| Formula | Symmetry | Case | Method | Remark | Result | measured |
|---|---|---|---|---|---|---|
| HfNi₅P₄ (hafnium nickel phosphide) | Immm | - | DFT (r2SCAN) | - | real dielectric function ε_1(633 nm) 2.0; imaginary part of the relative permittivity at 633 nm 17 | - |
| Si₂TeSe₃ | Cm | hole-type charge carriers | HSE06 + spin-orbit coupling | - | thermoelectric power at 600 K and a carrier density of 1e+18 cm⁻³ 700 μV K⁻¹; thermoelectric power at 600 K and a carrier density of 1e+19 cm⁻³ 501 μV K⁻¹; thermoelectric power at 600 K and a carrier density of 1e+20 cm⁻³ 305 μV K⁻¹; thermoelectric power at 600 K and a carrier density of 1e+21 cm⁻³ 120 μV K⁻¹ | - |
| Ca₂MgN₂ (calcium magnesium nitride) | C2/m | ε_biax = +1% in the (001) plane | hybrid DFT (HSE06) | - | computed E_g^dir 1.155 eV; E_strained − E_unstrained 1.693 meV per atom; average of the two in-plane principal stresses (tension taken as positive) 1.525 GPa | - |
| Cs₂KCrCl₆ (cesium potassium chromium chloride) | Fm-3m | - | r2SCAN+U+rVV10 | - | Bader volume averaged over Cs sites 38.6 Å³; Bader volume averaged over K sites 18.8 Å³; Bader volume averaged over Cr sites 9.0 Å³; Bader volume averaged over Cl sites 31.7 Å³ | - |
| rhombohedral Sb(0001)/stannite Cu₂CdGeTe₄(110) interface | - | - | r2SCAN+rVV10 | this method failed a lab check: work of separation | ideal work of separation 0.37 J/m² | - |
| Sc₂GaTe (scandium gallium telluride) | Cmcm | - | DFT (r2SCAN) | - | elastic stiffness C44 38.5 GPa; elastic stiffness C55 79.9 GPa; elastic stiffness C66 42.6 GPa | - |
| Sr3Al3Ge2SbO14 | P321 | - | hybrid DFT (HSE06) | - | N_v*K* (electrons, HSE06) 1; minimum eigenvalue of the electron effective mass tensor at the HSE06 level 0.43 m_e; m_e* (HSE06, heaviest direction) 0.44 m_e; minimum vertical separation between the two lowest conduction bands near the CBM (HSE06) 2.28 eV; assured Fermi surface complexity factor for electrons from HSE06 1; assured DOS mass m_d* for electrons from HSE06 0.43 m_e | - |
| Heusler Cu2ZrAl | Fm-3m | - | DFT (r2SCAN) | - | E_form -0.4 eV/atom | - |
| intermetallic TiZnGaAl | Pmmm | - | DFT (r2SCAN) | - | Bader volume averaged over Ti sites 11.3 Å³; Bader volume averaged over Zn sites 16.2 Å³; Bader volume averaged over Ga sites 18.7 Å³; Bader volume averaged over Al sites 13.2 Å³ | - |
| amorphous Sb50As17Se24S9 | - | - | r2SCAN+rVV10 | a learned potential made the glass; this method failed its lab check; its conductivities tend to be low | 100 K thermal conductivity by the Allen-Feldman (AF) method 0.155 W/mK; 150 K thermal conductivity by the Allen-Feldman (AF) method 0.163 W/mK; 200 K thermal conductivity by the Allen-Feldman (AF) method 0.167 W/mK; 250 K thermal conductivity by the Allen-Feldman (AF) method 0.168 W/mK; 400 K thermal conductivity by the Allen-Feldman (AF) method 0.170 W/mK; 500 K thermal conductivity by the Allen-Feldman (AF) method 0.170 W/mK | - |
| CaMgB₁₂ (calcium magnesium boride) | P4/mmm | - | DFT (r2SCAN) | - | B 2p orbital occupancy per atom 2.6; B 2p-band center vs. VBM (occupied states) -4.77 eV | - |
| FrOsF6 | R-3 | (11-20) surface, 12.1 Å film | hybrid DFT (HSE06) | - | largest on-site spin moment 1.741 μ_B | - |
| intermetallic Ni₄Rh₇Ir | P-1 | - | DFT (r2SCAN) | - | magnetisation μ_0M 0.50 T; spin polarisation at the Fermi level -8 % | - |
| L12 Pd3Sn | Pm-3m | - | hybrid DFT (HSE06) | - | volume per atom 16 A^3/atom | volume = 15.61 Å³/atom (diffraction) |
| GeSeTe | Immm | at a pressure of 1.5 GPa | r2SCAN+D3(BJ) | - | volume per atom 29 A^3/atom | - |
| BaNiSnGe2 | I4mm | - | BEEF-vdW | - | density of electronic states g(E) within roughly 0.2 eV on either side of the Fermi level 0.442 states/eV per atom | - |
| a-Ge₃₃.₃₃O₆₆.₆₇ (at.%) | - | interstitial sodium atom, averaged over sites, E_F = E_VBM, μ_Na from bcc Na | DFT (r2SCAN) | the same calculation in HSE06 failed its lab check; a learned potential made the glass | ΔE_f (charge state +1) -5.31 eV | - |
| intermetallic YPt₆In | P4/mmm | - | DFT (r2SCAN) | metallic, and in good metals electrons carry most of the heat | bulk-to-shear modulus ratio 2.83; speed of sound (longitudinal) 4.16 km s⁻¹; transverse speed of sound 2.04 km s⁻¹; average sound velocity 2.29 km s⁻¹; T_Debye 267 K; minimum lattice thermal conductivity 0.70 W/mK | - |
| Tl2SnF2Cl4 | C2/m | - | r2SCAN+rVV10 | - | hole conductivity effective mass (directional harmonic mean) 0.753 m_e | - |
| Bi₃InTe₆ (bismuth indium telluride) | R3m | - | r2SCAN+rVV10 | - | E_form -0.3 eV/atom | - |
| In₂VF₄ (indium vanadium fluoride) | I4/mmm | - | r2SCAN + spin-orbit coupling | - | V orbital magnetic moment (spin quantization axis along c) -0.024 μ_B; V orbital moment for magnetization along [1 −1 0] -0.024 μ_B | - |
| Bi0.5La0.5LuO3/Ba0.5Sr0.5Zr0.5Hf0.5O3 heterostructure grown on Bi0.5La0.5LuO3(001) | - | - | a dielectric-dependent hybrid + spin-orbit coupling | this method failed a lab check: barrier for electrons | conduction band discontinuity ΔE_c (positive if higher in Ba₀.₅Sr₀.₅Zr₀.₅Hf₀.₅O₃) 0.608 eV | - |
| GaAlAs₂O₈ | P-31m | - | r2SCAN+rVV10 | - | bulk elastic modulus 225 GPa | - |
| Nb2Co4P3 | P-62m | - | DFT (r2SCAN) | - | computed VBM–CBM gap 0.0 eV | - |
| BiP₃O₉ | C222₁ | - | DFT (r2SCAN) | - | ΔE_hull 6 meV per atom; cohesive energy E_c 5.08 eV/atom; crystallographic density D_x 4.26 g/cm^3; E_form (SOC) -2.112 eV/atom | - |
| As2Cl | C2/m | - | hybrid DFT (HSE06) | - | computed E_g (direct) 1.41 eV | - |
| SnB2O3F2 | P31m | holes | r2SCAN + spin-orbit coupling | - | max. power factor/τ (Seebeck magnitude ≥ 100 μV/K, T = 300 K) 13 ×10¹⁰ W/(m K² s) | - |
| ZnAlBO₄ | I-4 | at a pressure of 4 GPa | DFT (r2SCAN) | - | lowest ω_opt(Γ) (< 0 if imaginary) 190.5 cm-1; average ε_∞ 2.968; directionally averaged long-wavelength refractive index 1.723; n_e − n_o -0.005 | - |
| intermetallic Ba₂Pt₄Zn₃In | P-4m2 | - | DFT (r2SCAN) | - | In 5s orbital occupancy per atom 1.5; occupied In 5s band centre relative to E_F -5.66 eV; In 5p orbital occupancy per atom 2.3; occupied In 5p band centre relative to E_F -3.44 eV | - |
| rhombohedral perovskite LaGaO₃ | - | hole-type charge carriers | HSE06 + spin-orbit coupling | - | peak relaxation-time-normalized power factor at 300 K 50 ×10¹⁰ W/(m K² s); peak relaxation-time-normalized power factor at 600 K 85 ×10¹⁰ W/(m K² s); peak relaxation-time-normalized power factor at 900 K 100 ×10¹⁰ W/(m K² s) | - |
| intermetallic NbPdAuZn | P4mm | - | DFT (r2SCAN) | - | elastic stiffness C11 255 GPa; elastic stiffness C12 113 GPa; elastic stiffness C13 148 GPa; elastic stiffness C33 209 GPa; elastic stiffness C44 88.7 GPa; elastic stiffness C66 45.4 GPa | - |
| Fe2GeO5 | P-1 | - | r2SCAN+U | - | Ge–O nearest-neighbor distance 1.75 Å; Fe–O nearest-neighbor distance 1.94 Å | - |